DFT results

| Compound | Symmetry | Case | Method | Remark | Highest zone-center phonon frequency [cm-1] | observed |
|---|---|---|---|---|---|---|
| AgCu7 | I4/mmm | - | EAM (force field) | without LO-TO splitting | 250 | - |
| PtCoO2 | R-3m | -1.5% biaxial strain in the (10-10) plane | HSE | without LO-TO splitting | 813 | unstrained PtCoO2 (delafossite, R-3m): highest zone-centre phonon 728 cm⁻¹ (A1g, highest of Raman-active modes only, Raman scattering) |
| BeSe | P42/mnm | - | r²SCAN | without LO-TO splitting | 566 | BeSe (F-43m): highest zone-centre phonon 501 cm⁻¹ (film, Raman scattering) |
| scheelite-type potassium pertechnetate | - | -1.6% biaxial strain in the (001) plane | GGA-PBEsol | without LO-TO splitting | 924 | - |
| Sr2HfAlO6 | Fm-3m | - | GGA-PBEsol | without LO-TO splitting | 798 | - |
| Sc5Co4Sn | P4/mmm | - | DFT-LDA | without LO-TO splitting | 318 | - |
| NiCu5 | P2/m | - | EAM (force field) | without LO-TO splitting | 285 | - |
| Si2CGe | R3m | - | GGA-PBEsol | without LO-TO splitting | 752 | - |